Simulation summary

4H-SiC, doped with 10^20.25 cm⁻³ Al, grown at 2100 °C with anion share 1
functional: r2SCAN
log10 of the holes per cm³: 19.90
acceptor level: 0.160 eV
log10 of the compensating charge per cm³: 15.87
supersaturation: -0.324 eV

AlBP2 [P-4m2]
functional: LDA
formation energy: -0.3 eV per atom

chalcopyrite CuBSe2
functional: an optimally tuned hybrid (PBE-based)
tuned share of exact exchange at short range: 26.0 %
spread of the Wannier function that it's tuned on: 4.02 Å²

tetragonal CaGaN [P4/nmm, tetragonal]
functional: r2SCAN
share of sunlight that a flat surface absorbs: 53 %
plasmonic quality −ε1/ε2 at 633 nm: 0.00
reflectance at 633 nm: 49 %
transmittance of daylight through a film 10 nm thick: 61 %
contrast of the reflectance between polarisations at 633 nm: 23 points
ratio of the second-greatest to the greatest of the three principal plasma energies: 1

CsNaCl2 [Fddd]
functional: PBE
density: 2.58 g/cm³
cohesive energy: 2.99 eV/atom

1T-NbS2 [P-3m1, trigonal]
functional: optB86b-vdW
magnetic moment: 0.0 μB per atom

Cr2VF6 [P42/mnm]
functional: r2SCAN+U+rVV10
remark: the magnetic order is undecided
largest atomic moment: 3.15 μB
magnetisation: 0.30 T
lead of parallel spins over the best other order: -4.4 meV per magnetic atom

tetragonal PbScSnF7 [P4/nmm, tetragonal]
functional: HSE06
calculated band gap: 1.2 eV

orthorhombic Ti2Ni5Pt [Cmcm, orthorhombic]
functional: PBEsol
rise of pressure for each kelvin at fixed volume and 300 K by PBEsol: 6.23 MPa/K

tetragonal LiMnN [P4/nmm, tetragonal]
functional: r2SCAN+rVV10
calculated least direct gap: 0.95 eV

rhombohedral LiCrTi2O6 [R3, rhombohedral]
functional: r2SCAN
volume: 10 Å³ per atom

tetragonal Tl2FeBrF4 [P4/mmm, tetragonal]
functional: r2SCAN, averaged at 300 K
mean hole mass: 1.35 mₑ

triclinic SnWO3F2 [P1, triclinic]
functional: r2SCAN with independent particles and HSE06's gap
electronic permittivity by independent particles: 4.16
spread of the onset of absorption between polarisations: 0.29 eV
limiting solar efficiency of a film 500 nm thick: 0.2 %
absorption coefficient at 589 nm: 0.00 per μm

hexagonal PtGe [P6_3/mmc, hexagonal], in the unit cell of PtSn
functional: PBEsol
resistivity times mean free path, ρλ (in the basal plane): 8.696 10⁻¹⁶ Ω m²
resistivity times mean free path, ρλ (along c): 11.56 10⁻¹⁶ Ω m²

trigonal BeHF [P3_2, trigonal]
functional: r2SCAN+rVV10
calculated least direct gap: 7.42 eV

orthorhombic Cs2TiS3 [Cmcm, orthorhombic]
functional: PBE
calculated band gap: 1.3 eV

ZrNbCN [Pmm2], 2 + 2 superlattice
functional: PBE
density: 7.380 g/cm³
mean distance to the nearest neighbour: 2.244 Å
lattice constant a: 3.231 Å
lattice constant b: 4.523 Å
lattice constant c: 6.472 Å
mean distance from N to its 6 nearest neighbours: 2.304 Å

monoclinic Na2V3O6 [C2/m, monoclinic]
functional: PBE
largest atomic moment: 0.78 μB
magnetisation: 0.10 T
size of the spin polarisation at Fermi level: 89 %
lead of parallel spins over the best other order: 0.0 meV per magnetic atom

tetragonal Li2MgI4 [I-42m, tetragonal]
functional: r2SCAN+rVV10, for one domain at 0 K
size of the longitudinal piezoelectric coefficient d along c: 0.0 pC/N

monoclinic Sr2InIrO6 [C2/m, monoclinic]
functional: r2SCAN
largest atomic moment: 0.81 μB
magnetisation: 0.00 T
lead of parallel spins over the best other order: -20 meV per magnetic atom

tetragonal Rb2PdI5 [P4/mmm, tetragonal]
functional: HSE06
calculated least direct gap: 0.50 eV

trigonal InAl2P3 [P3m1, trigonal]
functional: PBEsol
lowest optical phonon at the zone centre (negative if imaginary): 63.53 cm⁻¹
mean lattice thermal conductivity at 300 K: 30.83 W/(m K)
lattice thermal conductivity across the c axis at 300 K: 37.53 W/(m K)
lattice thermal conductivity along the c axis at 300 K: 17.43 W/(m K)
mean lattice thermal conductivity at 300 K with a single isotope of each element: 30.89 W/(m K)

rhombohedral La2TeI [R-3m, rhombohedral]
functional: r2SCAN+rVV10
magnetic moment: 0.0 μB per atom

NiAs-type ScTe
functional: PBE
density: 5.57 g/cm³
energy above competing phases: -96 meV/atom
cohesive energy: 4.44 eV/atom
states at Fermi level: 0.80 per eV per atom
expt.: density 5.65 g/cm³ (hexagonal, 298 K)

triclinic KCO3 [P-1, triclinic]
functional: r2SCAN
highest vibration at Γ, without the longitudinal shift: 1753 cm⁻¹
strongest Raman line between 700 and 1400 cm⁻¹: 838 cm⁻¹
scattering efficiency of the strongest Raman line between 700 and 1400 cm⁻¹: 199.4 10⁻⁹ per cm and steradian
scattering efficiency of all the Raman lines between 700 and 1400 cm⁻¹, longitudinal ones aside: 388.3 10⁻⁹ per cm and steradian
share of the strongest Raman line between 700 and 1400 cm⁻¹ in the spectrum's area: 33 %

orthorhombic CuZn2GaPoTe3 [Pmn2_1, orthorhombic]
functional: r2SCAN
density: 6.19 g/cm³
energy above competing phases: 29 meV/atom
cohesive energy: 2.71 eV/atom

orthorhombic K2CuMnCl6 [Cmc2_1, orthorhombic]
functional: r2SCAN+U+rVV10
calculated band gap: 0.0 eV

hexagonal Gd(OH)3
functional: r2SCAN
largest atomic moment: 6.91 μB
magnetisation: 0.00 T
lead of parallel spins over the best other order: -1 meV per magnetic atom
expt.: saturation moment per atom 0.9986 μB (powder, in a saturating field, 2 K, SQUID magnetisation)

cubic Sr4Se3S [Pm-3m, cubic]
functional: PBE
remark: doubtful: it includes the strain energy of another functional's geometry
energy of mixing from SrS and SrSe in the Fm-3m structure: 10.70 meV/atom

BeZnS2 [P3m1], +3% uniaxial strain along [0001], other dimensions held
functional: GW (G0W0 from PBE)
calculated band gap: 4.2 eV

monoclinic BiB2O3F3 [Cm, monoclinic]
functional: HSE06
volume: 11 Å³ per atom

monoclinic Cs3Sc3Zr2S10 [Cm, monoclinic]
functional: r2SCAN+rVV10
static dielectric constant: 15